Formula & Symmetry & Theory & Result & observed \\
\hline
Ga3Sb3Ti10 & P-62m, #189 & r2SCAN & G-modulus 63 GPa; tensile modulus 162 GPa & - \\
BrCr2O4P & P2_1/c, #14 & r2SCAN+U & G-modulus 36.8 GPa; tensile modulus 93.8 GPa; Poisson coefficient 0.27; volumetric mass density 3.99 g/cm³; hydrostatic bulk modulus 65.2 GPa; universal anisotropy index (5G_V/G_R + K_V/K_R − 6) 1.8 & - \\
AsBiSb2Y4 & P2/m, #10 & r2SCAN+rVV10 & G-modulus 43.1 GPa; tensile modulus 107 GPa; Poisson coefficient 0.24; volumetric mass density 6.40 g/cm³; hydrostatic bulk modulus 68.0 GPa; universal anisotropy index (5G_V/G_R + K_V/K_R − 6) 0.94 & - \\
Cl3OV & Pnma, #62 & r2SCAN+rVV10 & G-modulus 4.0 GPa; tensile modulus 10.5 GPa; Poisson coefficient 0.31; volumetric mass density 2.33 g/cm³; hydrostatic bulk modulus 9.2 GPa; universal anisotropy index (5G_V/G_R + K_V/K_R − 6) 5.3 & - \\
Ga2MgZr2 & P4/mbm, #127 & r2SCAN & G-modulus 69 GPa; tensile modulus 171 GPa & - \\
Hf3P & Cmcm, #63 & r2SCAN & G-modulus 72 GPa; tensile modulus 184 GPa & - \\
MoPt2-type Ni2V & - & r2SCAN & G-modulus 94.6 GPa; tensile modulus 250 GPa; Poisson coefficient 0.32; volumetric mass density 8.39 g/cm³; hydrostatic bulk modulus 235 GPa; universal anisotropy index (5G_V/G_R + K_V/K_R − 6) 1.8 & - \\
Zr2Ni2Si3 & Cmcm & r2SCAN & G-modulus 101 GPa; tensile modulus 254 GPa; Poisson coefficient 0.25; volumetric mass density 6.22 g/cm³; hydrostatic bulk modulus 172 GPa; universal anisotropy index (5G_V/G_R + K_V/K_R − 6) 0.17 & - \\
Ge4Pd9Rb3Si2 & Cmcm, #63 & r2SCAN & G-modulus 39 GPa; tensile modulus 103 GPa & - \\
Cu3Sn & P63/mmc & r2SCAN & G-modulus 47 GPa; tensile modulus 126 GPa & Cu3Sn (Cmcm): Young's modulus = 123.2 GPa (by the pulse-echo method); Cu3Sn (Pmmn): shear modulus = 41.69 GPa (293 K, from Young's modulus and Poisson's ratio measured in compression) \\
Be2S3Zn & Fdd2, #43 & r2SCAN & G-modulus 55.3 GPa; tensile modulus 138 GPa; Poisson coefficient 0.25; volumetric mass density 3.11 g/cm³; hydrostatic bulk modulus 90.3 GPa; universal anisotropy index (5G_V/G_R + K_V/K_R − 6) 0.50 & - \\
FePd4Ag2 & R-3m & r2SCAN & G-modulus 51.1 GPa; tensile modulus 138 GPa; Poisson coefficient 0.35; volumetric mass density 10.9 g/cm³; hydrostatic bulk modulus 153 GPa; universal anisotropy index (5G_V/G_R + K_V/K_R − 6) 1.1 & - \\
CrMoO3 & P-3, #147 & r2SCAN+U & G-modulus 91 GPa; tensile modulus 239 GPa & - \\
AuI2 & C2/m, #12 & r2SCAN+rVV10 & G-modulus 8 GPa; tensile modulus 20 GPa & - \\
Ba7In13 & P-3m1, #164 & r2SCAN & G-modulus 22.3 GPa; tensile modulus 55.2 GPa; Poisson coefficient 0.24; volumetric mass density 6.30 g/cm³; hydrostatic bulk modulus 35.2 GPa; universal anisotropy index (5G_V/G_R + K_V/K_R − 6) 0.10 & - \\
Ga2PtTe7V2 & P6_3/mmc, #194 & r2SCAN+D4 & G-modulus 20 GPa; tensile modulus 50 GPa & - \\